C15 GdFe2 (Fd-3m): theory against experiment

Net moment: measured: 1.12 μB (saturation moment per atom, C15); 1.31 μB/atom (at 5 K, by SQUID magnetometry, on a polycrystal); 1.13 μB (saturation moment per atom, MgCu2 type); 1.2 μB (saturation moment per atom, C15 Laves (MgCu2 type)) | calculated: AM05 1.37 μB/atom; vdW-DF3-opt2 1.323 μB/atom; revPBE 1.137 μB/atom; BEEF-vdW 1.133 μB/atom; HSEsol 1.063 μB/atom; PBE0 1.063 μB/atom; DFT-PBEsol 1.367 μB/atom; B3LYP 1.063 μB/atom; rVV10 1.333 μB/atom; DFT-HSE06 1.067 μB/atom; optB88-vdW 1.283 μB/atom; RPBE 1.127 μB/atom; DFT-r2SCAN 1.12 μB/atom; PBE+D3 1.337 μB/atom
Formation energy: measured: -35 kJ/mol, or -0.12 eV per atom (formation enthalpy, at 298 K, by solution calorimetry); -34.79 kJ/mol, or -0.1202 eV/atom (formation enthalpy, 298 K, solution calorimetry in molten Al) | calculated: r2SCAN+rVV10 -0.008 eV/atom; PET-OMATPES (a learned potential that was trained on r2SCAN), at its own relaxed structure and not DFT's 0.12 eV/atom; PET-OMat (a learned potential that was trained on PBE), at its own relaxed structure and not DFT's 0.019 eV/atom; PBE0 0.093 eV/atom; B3LYP 0.045 eV/atom; DFT-PBE -0.071 eV/atom; BEEF-vdW -0.069 eV/atom; DFT-PBEsol -0.066 eV/atom; revPBE+D3 -0.129 eV/atom; DFT (LDA) -0.028 eV/atom; AM05 -0.043 eV/atom; DFT-HSE06 0.088 eV/atom; RPBE -0.062 eV/atom; DFT-r2SCAN 0.002 eV/atom
Lattice constant a: measured: 7.43 Å (MgCu2 type, powder, X-ray diffraction) | calculated: DFT-HSE06 7.541 Å; DFT-PBE 7.291 Å; DFT-PBEsol 7.117 Å; B3LYP 7.522 Å; PBE0 7.531 Å; DFT (LDA) 7.006 Å; vdW-DF3-opt2 7.203 Å; rev-vdW-DF2 7.219 Å; r2SCAN+rVV10 7.345 Å; r2SCANh 7.485 Å; PBE+D3 7.167 Å; DFT-r2SCAN 7.381 Å; AM05 7.119 Å; BLYP 7.41 Å